Computed values

With r2SCAN+rVV10, we obtain for the (1 0 1) facet of SnSO4 in Pnma (half a plane of Sn termination above 2 O, from the bulk band edges) a surface electron affinity of 2.21 eV.
With MS2, we obtain for NiAs-type NbS in P63/mmc (at 7.5 GPa) a volume of 15.1 Å³ per atom. Measurements on NbS (P63/mmc) at ambient pressure find a volume of 15.42 Å³/atom (diffraction).
With r2SCAN+rVV10, we obtain for Ag2EuTe2 in P-3m1 an energy above hull of 15 meV/atom, a cohesive energy of 3.57 eV/atom, a density of 7.38 g/cm³ and a formation energy with spin-orbit coupling of -0.813 eV/atom.
Calculations on Li3LaAs2 in P-3m1 with r2SCAN+SOC yield a computed band gap of 0.75 eV.